- CuSe2 (Pa-3, 12 atoms per cell): volume of the conventional unit cell (lab-measured) 229.6 Å³, or 19.13 Å³ per atom
- SiO2 (β-cristobalite, Fd-3m, Z = 8, 678 K, X-ray diffraction): volume of the conventional unit cell (lab-measured) 363.7 Å³, or 15.15 Å³ per atom